DFT results

Formula & Symmetry & System & experimental value & Method & Remark & Result \\
\hline
Mn$_2$CaAs$_2$ & #139 & - & - & r²SCAN & elastically unstable & ρ$_{calc}$ 4.87 g/cm3 \\
FeTe$_2$ & #205 & - & FeTe2 (Pnnm): volume 21.44 Å³/atom (diffraction) & r²SCAN & - & cell volume per atom 24.7 Å³/atom \\
InNa$_3$P$_2$ & #72 & - & - & r²SCAN & - & lowest optical phonon frequency at Γ (imaginary shown as negative) -28.92 1/cm; mean electronic dielectric constant ε$_∞$ 6.633; zero-frequency electronic refractive index (directional average) 2.576 \\
MnGe$_4$S$_5$ & #79 & - & - & PBEsol+U+SOC & not the ground state; doubtful: the gap is so narrow that the bands may be inverted & harmonic mean of the directional hole effective masses 0.227 m0 \\
AlLa$_3$S & #221 & - & - & r²SCAN & without LO-TO splitting & ω$_{max}$(Γ) 360 1/cm \\
Ga$_3$RhRu$_2$ & #65 & - & - & r²SCAN & - & C44 111 GPa; C55 112 GPa; C66 96.9 GPa \\
Ca5Te3O14 & Cmce & - & - & r2SCAN shifted to the HSE06 gap & - & direct absorption onset at α = 1 μm⁻¹ 4.31 eV; calculated blueshift of the absorption onset from the bandgap 0.61 eV; direct absorption onset at α = 10 μm⁻¹ 5.46 eV; α at 589 nm (direct transitions only) 0.00 per μm; η$_{max}$ of an ideal 0.5 μm thick solar cell (direct transitions only) 0.0 % \\
Sc3AlB4 & Pmmm & - & - & r²SCAN & - & absorptive part of the interband relative permittivity at 3 eV 12; absorptive part of the interband relative permittivity at 5 eV 8.8 \\
BeZn$_3$Se$_4$ & #215 & - & - & r²SCAN & - & low-frequency dielectric constant 9.1 \\
Ni12In3Sb & P4/mmm & - & - & r²SCAN & - & cell volume per atom 12.6 Å³/atom \\
Ru$_3$W & #139 & - & - & r²SCAN & - & absorptive part of the interband relative permittivity at 0.5 eV 126; absorptive part of the interband relative permittivity at 0.75 eV 94; absorptive part of the interband relative permittivity at 1 eV 58; absorptive part of the interband relative permittivity at 1.25 eV 50; absorptive part of the interband relative permittivity at 1.5 eV 49; absorptive part of the interband relative permittivity at 2 eV 39 \\
Ir$_3$Co & #139 & dilute Pt solute & - & r²SCAN & - & E$_{sol}$(Pt) 0.00 eV; E$_{sol}$(Pt) at the solubility limit 0.47 eV; misfit volume of Pt 1.1 Å³ \\
Ni$_7$Pt & #225 & - & - & PET-OMat-S (machine-learned potential) & - & E$_{form}$ -0.03 eV atom⁻¹ \\
Mg4AuIn & Pmmm & - & - & r²SCAN & - & absorptive part of the interband relative permittivity at 3 eV 9.7; absorptive part of the interband relative permittivity at 5 eV 2.1 \\
(11$\bar{2}$1) Au$_5$Ba surface & #191 & BaAu$_4$-terminated, with Au beneath & - & r²SCAN & - & WF 3.73 eV \\
MgCa$_2$AsP & #36 & - & - & r²SCAN & signs depend on the cell's orientation & piezoelectric coefficient d$_{15}$ 1.6 pC/N; piezoelectric coefficient d$_{24}$ -7.6 pC/N; piezoelectric coefficient d$_{31}$ 2.1 pC/N; piezoelectric coefficient d$_{32}$ -6.1 pC/N; piezoelectric coefficient d$_{33}$ 5.1 pC/N \\
Cu$_6$C$_5$N & #156 & - & - & r2SCAN+rVV10 & - & magnetic moment 0.01 μB per atom \\
InFeSc$_2$ & #123 & - & - & OFR2 & - & N(E) within ~0.2 eV of E$_F$ 0.365 states/eV per atom; ⟨v$_F$⟩ 4.637 10⁵ m/s \\
Al$_7$Pd$_2$Y$_3$ & #166 & - & - & r²SCAN & - & unscreened free-electron (Drude) plasma energy 4.25 eV; minimum unscreened ħω_p over polarizations 3.31 eV; first (lowest) plasmon energy 14.87 eV; solar energy absorption of an opaque layer 44 %; visible light transmittance of a 10 nm film 23 %; width of the hyperbolic region 0.00 eV \\
CuTlK$_2$F$_6$ & #225 & - & - & HSE & - & maximum absolute site-projected moment within Cu spheres 0.81 μB; maximum absolute site-projected moment within Tl spheres 0.18 μB \\
Nb2FeNiSn2 & I-42d & at 300 K & - & r²SCAN & - & κ$_{lat}$ (a axis) 17 W m⁻¹ K⁻¹; LTC along the b-axis 17 W m⁻¹ K⁻¹; lattice thermal conductivity κ$_l$ in the c direction 16 W m⁻¹ K⁻¹ \\
Zr$_2$N$_2$Se & #194 & H$_{i}$ & - & DD-RSH-CAM & further charges may be stable & (+1/−1) thermodynamic transition level above the valence band edge 1.19 eV; (+1/−1) thermodynamic transition level below the conduction band edge 0.02 eV \\
RbYNiCl6 & P312 & - & - & r2SCAN+U+rVV10 & - & m$_h$* (ab plane) 7.3 m0; c-axis hole mass m$_h$,c 20 m0 \\
Ru$_5$Co$_2$ & #164 & - & - & r²SCAN & - & ρ$_{calc}$ 11.50 g/cm3; E$_{hull}$ (compound itself excluded from the hull) 61 meV/atom; E$_{coh}$ 5.79 eV atom⁻¹; DOS at the Fermi level 0.90 per eV per atom \\
HfZrN2O & I4mm & - & - & HSE & - & cell volume per atom 17.3 Å³/atom \\
antiperovskite CdNi$_3$N & - & - & - & r²SCAN & - & E$_{form}$ -0.10 eV atom⁻¹ \\
RhLiS$_2$ & #166 & - & - & r2SCANh & - & magnetic moment 0.00 μB per atom \\
Mg$_3$STe$_2$ & #44 & - & - & r2SCAN0 & - & calculated direct band gap 3.970 eV \\
RuAsSe & P21 & - & - & r²SCAN & - & cell volume per atom 17.7 Å³/atom \\
LaBi3Mn8O20 & Pm & - & - & r2SCAN+U & - & 6p orbital population per Bi atom (occupied states) 1.2; mean energy of the filled bismuth 6p states measured from the valence band edge -4.23 eV; 3d orbital population per Mn atom (occupied states) 4.8; mean energy of the filled manganese 3d states measured from the valence band edge -3.88 eV; 2p orbital population per O atom (occupied states) 5.0; mean energy of the filled oxygen 2p states measured from the valence band edge -3.21 eV \\
USb & #221 & - & - & r2SCAN+rVV10 & - & vibrational free energy at 50 K 17 meV/atom; vibrational free energy at 100 K 9 meV/atom; vibrational free energy at 200 K -21 meV/atom; vibrational free energy at 298 K -63 meV/atom; vibrational free energy at 600 K -236 meV/atom; vibrational free energy at 1000 K -526 meV/atom \\
MnRbICl$_6$ & #8 & - & - & r2SCAN+U+rVV10 & - & electron effective mass m$_e$* at 7° from c 0.59 m0; electron effective mass m$_e$* along the b direction 3.1 m0; effective mass of conduction electrons along a direction inclined 7° to the reciprocal lattice vector a* 4.6 m0 \\